First-principles data

* Co3Sn2S2 [R-3m]: LDA magnetic moment 0.11 μB per atom [experiment: saturation moment per atom 0.1286 μB (single crystal, 2 K, SQUID magnetometry)]